DFT results

| formula | functional | Eem(Mn²⁺) [eV] |
|---|---|---|
| kotoite-type Mg3(BO3)2 | a hybrid's calculation of manganese's light (HSE06 ΔSCF on r2SCAN+U's structure, scaled to measurement) | 1.83 |